crystal  symmetry  system  functional  result  observed
MoB₃  R3̄m  +0.8% equibiaxial strain in (0001)  DFT (r2SCAN)  lattice parameter a 5.248 Å; lattice parameter c 9.297 Å; volumetric mass density 5.769 g/cc; average nearest-neighbour interatomic distance 1.883 Å; shortest B–neighbor distance in the first coordination shell 1.733 Å; longest center-to-vertex distance in the B coordination polyhedron 1.757 Å  -
La₂Y₂O₄TeSe  Amm2  +1% equibiaxial strain in (001)  DFT (r2SCAN)  lattice parameter a 5.678 Å; lattice parameter b 5.678 Å; lattice parameter c 12.60 Å; volumetric mass density 5.937 g/cc; average nearest-neighbour interatomic distance 2.516 Å; shortest Y–neighbor distance in the first coordination shell 2.252 Å  -
C4Te6  P21/c  at 2 GPa  rVV10  lattice parameter a 6.336 Å; lattice parameter b 7.428 Å; lattice parameter c 11.12 Å; volumetric mass density 5.395 g/cc; average nearest-neighbour interatomic distance 1.930 Å; shortest Te–neighbor distance in the first coordination shell 2.062 Å  -
TmAu₂  I4/mmm  -  vdW-DF3-opt2  lattice parameter a 3.663 Å; lattice parameter c 8.913 Å  a = 3.648, c = 8.9 Å (MoSi2 type)
In₆N₄PAs  P3m1  +2% equibiaxial strain in (0001)  DFT (r2SCAN)  lattice parameter a 3.815 Å; lattice parameter c 18.51 Å; volumetric mass density 6.057 g/cc; average nearest-neighbour interatomic distance 2.243 Å; shortest P–neighbor distance in the first coordination shell 2.451 Å; longest center-to-vertex distance in the P coordination polyhedron 2.574 Å  -
NbW₃Se₈  Pmm2  -  r²SCAN+D3(BJ)  lattice parameter a 3.339 Å; lattice parameter b 12.94 Å; lattice parameter c 5.786 Å; volumetric mass density 8.474 g/cc; average nearest-neighbour interatomic distance 2.537 Å  -
Y4SiPTe2  P2/m  -  DFT (r2SCAN)  lattice parameter a 7.241 Å; lattice parameter b 4.181 Å; lattice parameter c 7.466 Å  -
Ga₃P₂Sb  I4̄m2  +0.8% equibiaxial strain in (001)  DFT (r2SCAN)  lattice parameter a 4.046 Å; lattice parameter c 16.91 Å; volumetric mass density 4.713 g/cc; average nearest-neighbour interatomic distance 2.438 Å; shortest Sb–neighbor distance in the first coordination shell 2.590 Å; longest center-to-vertex distance in the Sb coordination polyhedron 2.590 Å  -
GaAlBAs₃  P3m1  -3% equibiaxial strain in (0001)  DFT (r2SCAN)  lattice parameter a 3.694 Å; lattice parameter c 9.580 Å; volumetric mass density 4.874 g/cc; average nearest-neighbour interatomic distance 2.241 Å; shortest As–neighbor distance in the first coordination shell 2.080 Å; longest center-to-vertex distance in the As coordination polyhedron 2.437 Å  -
BaIn₂O₄  P2₁/c  -  hybrid DFT (HSE06)  lattice parameter a 10.426 Å; lattice parameter b 5.837 Å; lattice parameter c 14.473 Å; β 110.29 degrees  -
orthorhombic CdP₂  -  +2.4% equibiaxial strain in (001)  hybrid DFT (HSE06)  lattice parameter a 10.18 Å; lattice parameter b 5.570 Å; lattice parameter c 5.092 Å; volumetric mass density 4.012 g/cc; average nearest-neighbour interatomic distance 2.321 Å; shortest P–neighbor distance in the first coordination shell 2.178 Å  CdP2 (Pna21): a = 9.9, b = 5.408, c = 5.171 Å (diffraction, on the paper's own axes); unstrained CdP2 (α, Pna21): density = 4.19 g/cm³ (single crystal, directly measured density)
RuPt2NiAl4  Cmmm  +1% biaxial strain in the (010) plane  DFT (r2SCAN)  lattice parameter a 5.796 Å; lattice parameter b 11.97 Å; lattice parameter c 3.101 Å; volumetric mass density 10.15 g/cc; average nearest-neighbour interatomic distance 2.560 Å; shortest Ru–neighbor distance in the first coordination shell 2.562 Å  -